First-principles data

elpasolite Cs2KLuF6 by r2SCAN+rVV10 => lowest optical phonon frequency at Γ -34 cm⁻¹, highest zone-centre vibrational frequency including the LO shift 511 cm⁻¹
alpha-PbO (space group P4/nmm) by r2SCAN, of the electrons alone, at long wavelengths => linear birefringence 0.112, refractive index 2.457; vs experiment: size of the birefringence 0.13 (litharge, at 671 nm, ordinary minus extraordinary index, Li light), refractive index 2.665 (litharge)
K2Nb4O11 (space group Cm) by r²SCAN => net magnetization 0.00 μB/atom
PdTe2Cl6 (space group #2) by optB86b-vdW => mass per unit volume 3.70 g cm⁻³, ΔE vs. competing phases 55 meV/atom
BaAlSi (space group #187) by r²SCAN => mass per unit volume 3.82 g cm⁻³, ΔE vs. competing phases -35 meV/atom, cohesive energy 3.90 eV atom⁻¹, D(EF) 0.46 per eV per atom
NaNbS3 (space group Pna21) by r2SCAN+rVV10 => highest hole effective mass in any crystal direction 1.72 m_e, VB1–VB2 splitting at the VBM 0.02 eV, minimum CB to CB+1 separation ΔE_min around the CBM 0.02 eV, minimum energy spacing between the highest and second-highest valence bands near the band edge 0.00 eV, abs(Ec↑ − Ec↓) 0.00 eV, splitting between the spin-up and spin-down valence band maxima 0.00 eV
CaIrPtB2 (space group F222) by r²SCAN => net magnetization 0.00 μB/atom
NbC-gated HfO2/SiO2 (2.8 nm/0.4 nm) dielectric stack by LDA => VGS(th) -0.289 V, log₁₀ Jg -3.77 A/cm², metal gate EWF 3.92 eV, work of separation 3.06 J/m2
alpha-tristrontium phosphate by r2SCAN+rVV10 => volume per atom 12.6 Å³/atom; vs experiment: volume 12.76 Å³/atom (300 K, diffraction)
NpS2 (space group #225) by r²SCAN => mass per unit volume 7.31 g cm⁻³, ΔE vs. competing phases -9 meV/atom, cohesive energy 5.29 eV atom⁻¹
SnGeSi2O8 (space group P1), +0.75% uniaxial strain along [001] by GLLB-SC (remark: doubtful) => reciprocal of the direction-averaged inverse hole effective mass 3.273 m_e
Cs2CoSiO4 (space group #82) by r²SCAN => mass per unit volume 5.05 g cm⁻³, ΔE vs. competing phases 29 meV/atom, cohesive energy 4.90 eV atom⁻¹
NaTaOCl4 (space group #5) by r2SCAN+rVV10 => net magnetization 0.00 μB/atom
Cs3AuPbGe3 (space group #31) by r2SCAN+rVV10 => theoretical Eg 0.91 eV
magnesium-doped GaP with a dopant concentration of 10^15.6 cm⁻³, annealed at 475 °C after growth at 800 °C, an anion share of 0.5 and a hydrogen partial pressure of 10^−1 bar by r2SCAN (remark: an upper limit) => decimal logarithm of the compensation charge density in cm⁻³ 12
PtInAl (space group #129) by r2SCAN, for the best-conducting or the mean polarisation (remark: above a zero of ε1 at 2.87 eV that is too damped to count) => lowest plasmon energy for the most conductive or the average polarisation 14.49 eV
Zr2TiN (space group #194) by PBEsol => wavenumber of the lowest-lying optical phonon at the Brillouin zone centre (negative if imaginary) 49.78 cm⁻¹
NiAs-type platinum monobismuthide by r2SCAN+rVV10 => width of the photon-energy range with indefinite permittivity 0.00 eV, chroma C* 8, L* value 86, a* 0.00, b* 8, lowest of the three principal plasma energies 6.56 eV
Mg3PoSe2 (space group #119) by the RPA on the volume (on PBEsol's orbitals) => RPA equilibrium volume 29.11 Å³/atom
strontium trisulfide (space group #113) by r2SCAN+rVV10 => mass per unit volume 3.46 g cm⁻³, ΔE vs. competing phases 12 meV/atom, cohesive energy 4.03 eV atom⁻¹
Ba7NiGe (space group #187) by r²SCAN => mass per unit volume 3.86 g cm⁻³, cohesive energy 2.70 eV atom⁻¹, D(EF) 0.707 per eV per atom
Cs2HgCl4 (space group P21/m) by r2SCAN+rVV10 => volume per atom 33.9 Å³/atom; vs experiment: Cs2HgCl4 (Pnma): volume 35.38 Å³/atom (diffraction)
antifluorite dirubidium sulfide by r²SCAN => theoretical Eg 2.36 eV
calcium magnesium dioxide (space group #123) by PBE => volume per atom 12.1 Å³/atom
Rb2Cu2TiS4 (space group #132) by r2SCAN+rVV10 => volume per atom 22.5 Å³/atom; vs experiment: volume 22.95 Å³/atom (153 K, diffraction)
K4Te3 (space group #166) by r2SCAN+rVV10 (remark: without LO-TO splitting) => maximum zone-center phonon frequency (no LO-TO splitting) 131 cm⁻¹
antifluorite dilithium selenide by GW (G₀W₀@PBE) => theoretical Eg 4.47 eV
rock-salt hafnium(III) nitride by LDA => density of states within about 0.2 eV of the Fermi energy 0.292 states/eV per atom, ⟨vF⟩ 11.30 10⁵ m/s, free-carrier plasma energy averaged over all directions 9.507 eV, direction-averaged ρλ 6.393 10⁻¹⁶ Ω m²; vs experiment: HfN (Fm-3m): plasma energy 8.09 eV (film, 295 K, Drude-Lorentz fit to published optical spectra)
Ta3W3Al2 (space group #155) by PBEsol => wavenumber of the lowest-lying optical phonon at the Brillouin zone centre (negative if imaginary) 70.17 cm⁻¹
Na2O (space group Fm-3m) by PBEsol => longitudinal wave velocity of the polycrystalline aggregate 6.131 km s⁻¹, transverse sound velocity vt of the polycrystalline aggregate 3.636 km s⁻¹, elastic-constant Debye temperature TD 496.4 K
dicesium selenide (space group #62) by HSE06 => theoretical direct gap Eg^dir 2.76 eV
ordered W0.5Mo0.5C (space group #44) by PBEsol => density of states within about 0.2 eV of the Fermi energy 0.181 states/eV per atom, ⟨vF⟩ 5.472 10⁵ m/s, free-carrier plasma energy averaged over all directions 3.792 eV, direction-averaged ρλ 19.66 10⁻¹⁶ Ω m²